Computed values

Calculations on a neutral copper vacancy (V(Cu)) in CaIrCu in Imma (Cu-rich chemical potentials) with r2SCAN yield an energy of formation of 1.20 eV.

With r2SCAN+rVV10, we obtain for Ni2RhIr2 in Cmcm a magnetization M of 0.00 μ_B/atom.

With r2SCAN+rVV10 with HSE06 band edges, we obtain for Bi vacancy in Ca4Bi2O in I4/mmm a 0–0 transition energy for electron capture starting from charge state +2 of 1.04 eV, a relaxation energy E_rel (electron capture, initial charge +2) of 0.32 eV, an average phonon energy for electron capture in charge state +2 of 25 meV, a lower bound on the Huang–Rhys factor S for electron capture in charge state +2 of 12.8, a classical NMP barrier (e⁻ capture, initial charge state +2) of 0.40 eV and a peak emission energy Eem for electron capture at charge +2 (if radiative) of 0.72 eV.

With r2SCAN+rVV10, we obtain for La6Ge2NS in P2_1/c an EFG Vzz (Ge) of -4.41 ×10²¹ V/m², a Ge quadrupolar asymmetry parameter ηQ of 0.79, an unsigned quadrupole coupling constant (QCC) of Ge of 20.9 MHz, a highest nuclear quadrupole resonance frequency of germanium of 3.30 MHz, an EFG Vzz (N) of 0.72 ×10²¹ V/m² and a N quadrupolar asymmetry parameter ηQ of 0.98.

With vdW-DF-C09, we obtain for CuNiGe3O8 in Cm (biaxially strained by -2.25% in the (100) plane, cell otherwise fixed) a magnetization M of 0.15 μ_B/atom.

With r2SCAN, we obtain for TaCu2Zn in P4/mmm an intraband plasma frequency of 7.13 eV, a vF,rms of 6.50 ×10⁵ m/s, a resistivity–mean free path product (ρλ) of 6.86 ×10⁻¹⁶ Ω m², a min. plasma freq. of 6.05 eV, a largest principal value of ωp of 7.61 eV and a resistivity × MFP along the best axis of 6.02 ×10⁻¹⁶ Ω m².

With r2SCAN+rVV10, we obtain for K2Pb3Cl8 in C2/m an electron effective mass mn* (density of states) of 0.71 m₀, an effective conduction band density of states (300 K) of 1.5e+19 cm⁻³, an energy separation between the two lowest conduction bands of 0.79 eV, a mh of 4.6 m₀, a DOS effective mass m*_DOS (holes) of 6.3 m₀ and a Nv at 300 K of 3.9e+20 cm⁻³.

Calculations on Pd2AgAu in P2/m with HISS yield an average volume per atom of 16.2 A^3/atom.

With r2SCAN+rVV10, we obtain for C4H6N4O4 in P-1 a distance to the convex hull of 169 meV/atom, a cohesive energy of 4.72 eV per atom and a volumetric mass density of 1.88 g/cm^3.

Calculations on C8H6AgN3 in P2_1/c with r2SCAN+rVV10 yield an average volume per atom of 10.0 A^3/atom.

With r2SCAN with HSE06 band edges, we obtain for Pd vacancy in Nb2Pd3Se8 in Pbam (site 2a at 0 0 0, in the growth that favours it most) a formation energy with the Fermi level at midgap of 1.40 eV.

With r2SCAN, we obtain for CaAg4Au4 in I4/mmm an ε2^inter(3 eV) of 3.9 and an ε2^inter(5 eV) of 5.3.

Calculations on ordered CdS0.25Se0.75 in R3m ((0001) in-plane biaxial strain of +1%) with r2SCAN+D3(BJ) yield an E(ε) − E(0) of 1.505 meV/atom and an avg. in-plane stress (+ = tension) of 0.875 GPa.

Calculations on Sc3TeSe in P2_1/m with r2SCAN yield a max. atomic moment of 0.37 Bohr magnetons, a magnetization of 0.00 T, an absolute value of the spin polarization at EF of 0.00 % and an E(lowest non-FM order) − E(FM) of -10 meV per magnetic atom.

With r2SCAN, we obtain for the Zr3Si2/Si(111) contact, with In segregated at the interface an energy per unit interface area of 0.98 J/m2.

With HSE06+SOC, we obtain for n-type conduction in In4GeS3 in I4/mmm a peak relaxation-time-normalized power factor at 300 K of 0.28 ×10¹⁰ W/(m K² s), a peak relaxation-time-normalized power factor at 600 K of 1.4 ×10¹⁰ W/(m K² s) and a peak relaxation-time-normalized power factor at 900 K of 3.1 ×10¹⁰ W/(m K² s).

With HSE06+D3, we obtain for Ti2CS in P63/mmc a modulus of elasticity in shear (isotropic) of 165 GPa, a Young's modulus of a randomly oriented polycrystal of 396 GPa, a ν_iso of 0.199, an elastic stiffness constant C11 of 398 GPa, an elastic stiffness constant C12 of 121 GPa and an elastic stiffness constant C13 of 126 GPa. Measurements on Ti2CS (P63/mmc) find a shear modulus of 125 GPa (211 MAX phase), a Young's modulus of 316 GPa (polycrystal) and a Poisson's ratio of 0.16 (ultrasonic pulse-echo sound velocities).

Calculations on ScAl2Si2 in P-3m1 with r2SCAN yield a phonon-induced electrical resistivity parallel to the basal plane at 300 K of 10.74 μΩ·cm, a phonon resistivity ρph parallel to c at T = 300 K of 146.0 μΩ·cm, an electron-phonon coupling parameter of 0.258 and a mean free path le of conduction electrons at 300 K of 11.17 nm.

With r2SCAN, we obtain for CoIrAl2 in Fm-3m an imaginary part of the dielectric function at 633 nm of 16.

With r2SCAN, we obtain for a Ca3Zn2As4(0 1 0) slab in C2/m (t_film = 4.1 Å) a mean NN distance of 2.572 Å, a geometric slab thickness excluding atomic radii of 2.315 Å and a smallest interatomic separation of 2.416 Å.

With r2SCAN, we obtain for ScNiSn2 in Cmcm a mean Sc Bader volume of 13.8 Å3, a mean Ni Bader volume of 17.0 Å3 and a mean Sn Bader volume of 26.0 Å3.

With HSE06, we obtain for Li2ZnGeSe4 in Pc a calculated electronic band gap of 2.87 eV. When it is measured, the band gap is 1.86 eV (monoclinic).

With HSE06, we obtain for ordered ZrNbAl0.75Ga0.25 in Amm2 a D(E) averaged from about 0.4 eV below to about 0.4 eV above EF of 0.659 states/eV per atom.

Calculations on N vacancy in Ba3Ir(CN)3 in P63/m with r2SCAN with HSE06 band edges yield a no. of unpaired electrons for defect charge +1 of 0.00, a no. of unpaired electrons for defect charge 0 of 1 and a no. of unpaired electrons for defect charge -1 of 0.00.

Calculations on a Zn2OSe(1 0 2) slab in I-42d (terminated by Zn over Zn2O2Se2, from the bulk band edges) with HSE06 yield a valence band maximum below the vacuum level of 6.32 eV.

With r2SCAN+rVV10, we obtain for a Te3Se(0 0 1) slab in C2/m a surface energy of 0.25 J/m2.

Calculations on Mn3O(PO4)3 in P2_1/m with r2SCAN yield an average volume per atom of 11.8 A^3/atom.

With r2SCAN, we obtain for Y2NiGa2 in C2/m a modulus of rigidity of 39.4 GPa, an elastic modulus (E) of 102 GPa, a Poisson's ratio σ of 0.30, a volumetric mass density of 6.12 g/cm^3, a bulk modulus under hydrostatic loading of 83.5 GPa and a Ranganathan–Ostoja-Starzewski anisotropy index of 0.53.

Calculations on Ag5Br4F in R3m with r2SCAN+rVV10 yield an EFG Vzz (F) of 0.38 ×10²¹ V/m² and a F quadrupolar asymmetry parameter ηQ of 0.00.

Calculations on the (110) surface of LaV2Al20 in Fd-3m (ending in half a plane of VAl over 2 Al) with r2SCAN yield a vacuum work function of 4.27 eV.

With QSGW, we obtain for xenon (Xe) in Im-3m (at 1.5 GPa) a calculated direct gap Eg,dir of 9.857 eV and a median photon energy of the optical transitions of 13.38 eV. In experiments on Xe (Fm-3m) at ambient pressure, the band gap is 9.28 eV (experimental value quoted from Haensel et al.).

With r2SCAN, we obtain for La4Bi2O9 in P1 a Pugh's ductility index (B/G) of 2.39, a longitudinal acoustic velocity of 3.79 km/s, a shear wave velocity of 1.96 km/s, a mean sound speed of 2.20 km/s, a Debye temperature of 242 K and a minimum lattice contribution to the thermal conductivity of 0.58 W/mK.